Calculated properties

## Pt5Sn (Cmmm)
r²SCAN results
volume: 15.9 Å³/atom

## LuPbH (P-6m2)
r²SCAN results
volume: 18.7 Å³/atom

## CsCl-type VRu, -3% equibiaxial strain in (111)
GGA-PBEsol results
volume: 12.7 Å³/atom
experiment: unstrained VRu (Pm-3m): volume 13.50 Å³/atom (diffraction)

## Hf2PdSb3 (P-4m2)
GGA-PBEsol results
volume: 21.5 Å³/atom

## Nb2PtTe6 (C2/m)
r2SCAN+rVV10 results
volume: 27.3 Å³/atom

## Hf6AlGaN2 (Amm2), +0.8% strain applied along the [001] axis
BEEF-vdW results
volume: 16.7 Å³/atom

## NaAg15Al16Se8S24 (P1)
r2SCANh results
volume: 22.1 Å³/atom

## Cr3MnAl2 (P4mm)
DFT-LDA results
volume: 11.6 Å³/atom

## Cs2LiInCl6 (Fm-3m), at 1 GPa
HSE12s results
volume: 26.7 Å³/atom
experiment: Cs2LiInCl6 (R-3m) at ambient pressure: volume 28.02 Å³/atom (diffraction)

## Y2Zn2Al4SiGe (Amm2)
GGA-PBEsol results
volume: 18.0 Å³/atom

## orthorhombic LaInO3 (Pnma)
revTPSS results
volume: 14.1 Å³/atom
experiment: volume 13.97 Å³/atom (295 K, diffraction)

## Rh3Pt5 (I-4m2)
BEEF-vdW results
volume: 15.3 Å³/atom

## Sc2AsTe (R-3m)
r²SCAN results
volume: 22.9 Å³/atom

## Sr3Ca2 (R-3m)
r²SCAN results
volume: 51.3 Å³/atom

## CaZr(PO4)2 (I-4m2)
r²SCAN results
volume: 11.2 Å³/atom

## Ti2Nb2CrN5 (R-3m), R-3m ordering, 43% unlike pairs
MACE-MPA-0 (machine-learned potential) results
volume: 9.9 Å³/atom